Crystal, Symmetry, Theory, Result, experiment
Ni12SiSb3, P4/mmm, DFT (r2SCAN), energy above hull 41 meV/atom; cohesive energy 4.42 eV/atom; states at Fermi level 0.77 per eV per atom; unenhanced Sommerfeld coefficient 29.1 mJ/(mol K²); density 9.47 g/cm³; formation energy with spin-orbit coupling -0.161 eV/atom, -
AgI2Cl4, Imm2, r²SCAN+rVV10, energy above hull 80 meV/atom; cohesive energy 1.94 eV/atom; states at Fermi level 0.48 per eV per atom; unenhanced Sommerfeld coefficient 7.91 mJ/(mol K²); density 3.99 g/cm³; formation energy with spin-orbit coupling -0.336 eV/atom, -
ScRu6P4, P-6m2, DFT (r2SCAN), energy above hull 0.0 meV/atom; cohesive energy 5.82 eV/atom; states at Fermi level 0.38 per eV per atom; unenhanced Sommerfeld coefficient 10.0 mJ/(mol K²); density 8.58 g/cm³, -
Ti4Ta2Mo, P-1, DFT (r2SCAN), energy above hull 76 meV/atom; cohesive energy 5.75 eV/atom; states at Fermi level 1.25 per eV per atom; unenhanced Sommerfeld coefficient 20.65 mJ/(mol K²); density 8.99 g/cm³; formation energy with spin-orbit coupling 0.005 eV/atom, -
Sc3CuSi2, Pnma, DFT (r2SCAN), energy above hull 30 meV/atom; cohesive energy 4.92 eV/atom; states at Fermi level 0.58 per eV per atom; unenhanced Sommerfeld coefficient 8.16 mJ/(mol K²); density 3.83 g/cm³, -
Hf2Ga, P63/mmc, DFT (r2SCAN), energy above hull 99 meV/atom; cohesive energy 5.55 eV/atom; states at Fermi level 0.88 per eV per atom; unenhanced Sommerfeld coefficient 6.18 mJ/(mol K²); density 12.3 g/cm³; formation energy with spin-orbit coupling -0.366 eV/atom, -
Pd5PtZn4, P4/mmm, DFT (r2SCAN), energy above hull 42 meV/atom; cohesive energy 3.70 eV/atom; states at Fermi level 0.30 per eV per atom; unenhanced Sommerfeld coefficient 7.0 mJ/(mol K²); density 11.61 g/cm³; formation energy with spin-orbit coupling -0.493 eV/atom, -
SrNiAu11, C2/m, DFT (r2SCAN), energy above hull 24 meV/atom; cohesive energy 3.59 eV/atom; states at Fermi level 0.32 per eV per atom; unenhanced Sommerfeld coefficient 9.8 mJ/(mol K²); density 15.75 g/cm³; formation energy with spin-orbit coupling -0.200 eV/atom, -
MgHf5Zn6, Immm, DFT (r2SCAN), energy above hull 34 meV/atom; cohesive energy 3.73 eV/atom; states at Fermi level 0.52 per eV per atom; unenhanced Sommerfeld coefficient 14.6 mJ/(mol K²); density 10.34 g/cm³; formation energy with spin-orbit coupling -0.202 eV/atom, -
YFe8Al4, I4/mmm, DFT (r2SCAN), energy above hull 80 meV/atom; cohesive energy 4.47 eV/atom; states at Fermi level 0.60 per eV per atom; unenhanced Sommerfeld coefficient 18.3 mJ/(mol K²); density 5.87 g/cm³, -
Ag7In4Ga, C2/m, DFT (r2SCAN), energy above hull 45 meV/atom; cohesive energy 2.72 eV/atom; states at Fermi level 0.24 per eV per atom; unenhanced Sommerfeld coefficient 6.7 mJ/(mol K²); density 9.05 g/cm³, -
CrNi, P4/mmm, DFT (r2SCAN), energy above hull 3 meV/atom; cohesive energy 4.07 eV/atom; states at Fermi level 0.80 per eV per atom; unenhanced Sommerfeld coefficient 3.76 mJ/(mol K²); density 7.89 g/cm³, -
Si64Se, P-43m, DFT (r2SCAN), energy above hull 96 meV/atom; cohesive energy 4.55 eV/atom; states at Fermi level 0.10 per eV per atom; unenhanced Sommerfeld coefficient 16.2 mJ/(mol K²); density 2.38 g/cm³, -
BaMg4Sn2, P42/mnm, DFT (r2SCAN), energy above hull 19 meV/atom; cohesive energy 2.60 eV/atom; states at Fermi level 0.40 per eV per atom; unenhanced Sommerfeld coefficient 6.51 mJ/(mol K²); density 4.06 g/cm³; formation energy with spin-orbit coupling -0.398 eV/atom, -
Sc2InSb, I-4m2, DFT (r2SCAN), energy above hull 140 meV/atom; cohesive energy 3.95 eV/atom; states at Fermi level 0.47 per eV per atom; unenhanced Sommerfeld coefficient 4.40 mJ/(mol K²); density 5.96 g/cm³; formation energy with spin-orbit coupling -0.700 eV/atom, -
K4TlNp3O12, Im-3m, r²SCAN+U, energy above hull 23 meV/atom; states at Fermi level 0.02 per eV per atom; unenhanced Sommerfeld coefficient 1.2 mJ/(mol K²); density 6.60 g/cm³, -
Cu2Cr3AsS8, R-3m, DFT (r2SCAN), energy above hull 0.0 meV/atom; cohesive energy 3.92 eV/atom; states at Fermi level 0.40 per eV per atom; unenhanced Sommerfeld coefficient 13.0 mJ/(mol K²); density 4.20 g/cm³, -
LaCuZn3, Cmcm, DFT (r2SCAN), energy above hull 39 meV/atom; cohesive energy 2.75 eV/atom; states at Fermi level 0.66 per eV per atom; unenhanced Sommerfeld coefficient 7.85 mJ/(mol K²); density 7.06 g/cm³, -
MgRhCuIn, F-43m, DFT (r2SCAN), energy above hull 61 meV/atom; cohesive energy 3.69 eV/atom; states at Fermi level 0.41 per eV per atom; unenhanced Sommerfeld coefficient 3.92 mJ/(mol K²); density 8.10 g/cm³, -
YbPtGe, Pnma, DFT (r2SCAN), energy above hull 6 meV/atom; cohesive energy 4.96 eV/atom; states at Fermi level 0.96 per eV per atom; unenhanced Sommerfeld coefficient 6.78 mJ/(mol K²); density 12.77 g/cm³; formation energy with spin-orbit coupling -1.112 eV/atom, "Sommerfeld coefficient 209.1 mJ/(mol K²) (in the ferromagnetic state, from the specific heat, on a single crystal)"
MgPt2In, Pmm2, DFT (r2SCAN), energy above hull 53 meV/atom; cohesive energy 4.58 eV/atom; states at Fermi level 0.25 per eV per atom; unenhanced Sommerfeld coefficient 2.36 mJ/(mol K²); density 13.17 g/cm³; formation energy with spin-orbit coupling -0.673 eV/atom, -
hafnium monosulfide (HfS), P63/mmc, DFT (r2SCAN), energy above hull 144 meV/atom; cohesive energy 6.20 eV/atom; states at Fermi level 0.33 per eV per atom; unenhanced Sommerfeld coefficient 1.54 mJ/(mol K²); density 10.31 g/cm³; formation energy with spin-orbit coupling -1.542 eV/atom, -
Pd4Zn3Al, I4/mmm, DFT (r2SCAN), energy above hull 12 meV/atom; cohesive energy 3.72 eV/atom; states at Fermi level 0.37 per eV per atom; unenhanced Sommerfeld coefficient 6.88 mJ/(mol K²); density 9.63 g/cm³, -
Y3Pd12Cu, P4/mmm, DFT (r2SCAN), energy above hull 23 meV/atom; cohesive energy 4.75 eV/atom; states at Fermi level 0.71 per eV per atom; unenhanced Sommerfeld coefficient 26.9 mJ/(mol K²); density 10.14 g/cm³, -
Y5MgAu6, Immm, DFT (r2SCAN), energy above hull 45 meV/atom; cohesive energy 4.44 eV/atom; states at Fermi level 0.55 per eV per atom; unenhanced Sommerfeld coefficient 15.6 mJ/(mol K²); density 10.23 g/cm³; formation energy with spin-orbit coupling -0.890 eV/atom, -
plutonium tetraboride (PuB4), P4/mbm, DFT (r2SCAN), energy above hull 0.0 meV/atom; cohesive energy 6.21 eV/atom; states at Fermi level 0.30 per eV per atom; unenhanced Sommerfeld coefficient 3.50 mJ/(mol K²); density 9.33 g/cm³; formation energy with spin-orbit coupling -0.606 eV/atom, density 9.285 g/cm³ (tetragonal)
ScNi3Si2, P6/mmm, DFT (r2SCAN), energy above hull 52 meV/atom; cohesive energy 5.26 eV/atom; states at Fermi level 0.58 per eV per atom; unenhanced Sommerfeld coefficient 8.28 mJ/(mol K²); density 5.97 g/cm³, -
UNiGe, Pnma, DFT (r2SCAN), energy above hull 0.0 meV/atom; cohesive energy 5.19 eV/atom; states at Fermi level 0.67 per eV per atom; unenhanced Sommerfeld coefficient 4.74 mJ/(mol K²); density 11.41 g/cm³; formation energy with spin-orbit coupling -0.531 eV/atom, -
CaNi2As2, I4/mmm, DFT (r2SCAN), energy above hull 0.0 meV/atom; cohesive energy 4.15 eV/atom; states at Fermi level 0.46 per eV per atom; unenhanced Sommerfeld coefficient 5.45 mJ/(mol K²); density 6.25 g/cm³, "Sommerfeld coefficient 9.3 mJ/(mol K²) (from 2 to 10 K, from the heat capacity, on a single crystal)"
LaY7Sc2, Immm, DFT (r2SCAN), energy above hull 65 meV/atom; cohesive energy 4.02 eV/atom; states at Fermi level 1.25 per eV per atom; unenhanced Sommerfeld coefficient 29.4 mJ/(mol K²); density 4.38 g/cm³, -
LaMn2Ge2, I4/mmm, DFT (r2SCAN), energy above hull 0.0 meV/atom; states at Fermi level 0.42 per eV per atom; unenhanced Sommerfeld coefficient 5.00 mJ/(mol K²); density 6.63 g/cm³, -
ZrNi4Ru, F-43m, DFT (r2SCAN), energy above hull 57 meV/atom; cohesive energy 5.34 eV/atom; states at Fermi level 1.32 per eV per atom; unenhanced Sommerfeld coefficient 18.60 mJ/(mol K²); density 9.35 g/cm³, -